Tables give the ionization energy of tantalum as 7.55 eV.

The ionization energy of Bk is 6.20 eV.

The ionization energy of samarium is 5.64 eV.

The element americium has an ionization energy of 5.97 eV.